Computed values

Calculations on Y2MnFeGe2C (No. 8) with r2SCAN yield an average spin moment per Mn atom including induced moments of 2.87 μ_B and an average spin moment per Fe atom including induced moments of 1.97 μ_B.

Calculations on CsCuSbSe3 (No. 11) with r²SCAN+rVV10 yield a density of states at the Fermi level of 0.57 per eV per atom.

Calculations on rubidium dihydrogen phosphite (No. 14) with r²SCAN shifted to the HSE06 gap yield a direct absorption onset at α = 1 μm⁻¹ of 8.17 eV, a theoretical absorption threshold measured from the band-gap energy of 0.06 eV, a direct absorption onset at α = 10 μm⁻¹ of 8.32 eV, an α_dir(589 nm) of 0.00 per μm and an ideal PCE at 0.5 μm absorber thickness (direct transitions only) of 0.0 %.

Calculations on Sr2SnSe3 (No. 71) with r²SCAN+rVV10 (remark: has imaginary modes) yield a most negative phonon frequency of -77 cm^-1, a highest phonon frequency ω_max of 199 cm^-1 and a highest zone-centre LO frequency of 199 cm^-1.

Calculations on Ba4SrNb3O12 (No. 229) with r2SCAN yield a formation energy from the elements of -3.1 eV per atom.

Calculations on LaMgNi2Ga2 (P-3m1) (at 9 GPa) with PBEsol yield a cell volume per atom of 16 Å3/atom.

With r²SCAN+SOC, we obtain for valence-band holes in SnF3 (No. 225) a maximum power factor per unit relaxation time (PF/τ) at 300 K of 31 ×10¹⁰ W/(m K² s), a maximum power factor per unit relaxation time (PF/τ) at 600 K of 50 ×10¹⁰ W/(m K² s) and a maximum power factor per unit relaxation time (PF/τ) at 900 K of 63 ×10¹⁰ W/(m K² s).

Calculations on Hf2ZrGa3 (No. 65) ((001)-plane biaxial strain: +0.75%) with rMS-RPBEl yield a cell volume per atom of 18 Å3/atom.

Calculations on the (001) surface of Sb3AsTe6 (P21/m) with r²SCAN+rVV10 yield a surface energy per unit area of 0.2 J/m².

Calculations on cesium lead bromide (No. 140) ((110)-plane biaxial strain: +1.6%) with MACE-MPA-0 (machine-learned potential) yield a cell volume per atom of 43 Å3/atom. Measurements on unstrained CsPbBr3 (Pnma) find a volume of 39.83 Å³/atom (diffraction).

With r2SCAN, we obtain for BaNiIn6 (No. 123) a real part of the dielectric function at 633 nm of 2.5 and an imaginary part of the relative permittivity at 633 nm of 27.

Calculations on Y6PdBr10 (No. 2) with r²SCAN+rVV10 yield an energy above the hull (EAH) of 14 meV atom⁻¹, an atomization energy per atom of 4.47 eV per atom and a density of 4.57 g/cc.

With r²SCAN+rVV10, we obtain for La7SbSe5 (No. 63) a nearest-neighbour La–Se distance of 2.95 angstrom and a nearest-neighbour La–Sb distance of 3.19 angstrom.

Calculations on hafnium pentatelluride (No. 8) with r²SCAN+rVV10 shifted to the HSE06 gap yield a static index of refraction (electronic only) of 4.80, a high-frequency dielectric constant of 23.0, a RI at 589 nm of 3.53, an optical anisotropy Δn in the long-wavelength limit of 2.556, an optical anisotropy Δn (589 nm) of 0.222 and a direct absorption onset at α = 1 μm⁻¹ of 0.91 eV.

With r2SCAN, we obtain for Sc5C2 (No. 164) (remark: the magnetic order is undecided) a magnetization M of 0.1 μ_B/atom.

With r2SCAN, we obtain for Dy5Ni2Sb (No. 140) a ħω_p of 2.07 eV, a root mean square (RMS) electron velocity on the Fermi surface of 2.24 ×10⁵ m/s, a λ × ρ_0 of 28.2 ×10⁻¹⁶ Ω m², a lowest Drude plasma frequency of 2.03 eV, a plasma frequency along the direction where it is highest of 2.15 eV and a resistivity × MFP along the best axis of 27.5 ×10⁻¹⁶ Ω m².

With a dielectric-dependent hybrid+SOC, we obtain for the LaAl0.75Sc0.25O3/YInO3 heterojunction, coherently strained to (001)-oriented SrTiO3 a barrier height for holes going from LaAl0.75Sc0.25O3 to YInO3 of -0.179 eV, a theoretical bandgap of LaAl0.75Sc0.25O3 of 6.115 eV and a theoretical bandgap of YInO3 of 4.898 eV.

Calculations on a neutral Cd vacancy (V_{Cd}) (site 3 of 3) in Cd3Se2Te (No. 43) (24-atom supercell) with r²SCAN+rVV10 (remark: doubtful) yield a total magnetization of the cell of 0.487 μ_B and a largest on-site spin moment of 0.107 μ_B.

With GLLB-SC, we obtain for HgZn4SeTe4 (No. 8) (at 1.5 GPa) a theoretical band gap of 1.0 eV.

Calculations on MgRhCuAu (F-43m) with r2SCAN yield a real part of the dielectric function at 633 nm of -6.6 and an imaginary part of the relative permittivity at 633 nm of 17.

With HSE06, we obtain for Mg2SnS4 (Pnma) a theoretical minimum direct energy gap of 3.24 eV and a theoretical SOC-corrected band gap of 3.22 eV. Experimentally, it has a band gap of 2.05 eV (orthorhombic, approximate).

With r²SCAN+rVV10, we obtain for Hg2Se (No. 15) a magnetization M of 0.0 μ_B/atom.

With r²SCAN+rVV10, we obtain for Co(0001) on Si3N4(10−10) (β-silicon nitride structure) (remark: this method failed its lab check) a work of separation W_sep of 2.53 J/m², a min(W_sep, 2γ_metal) of 2.53 J/m² and a contact angle of 90 deg.

Calculations on a two-dimensional (2D) nanosheet of PbCdBr2I2 (No. 12) (1-layer) with rVV10 yield a cleavage energy of 0.2 J/m².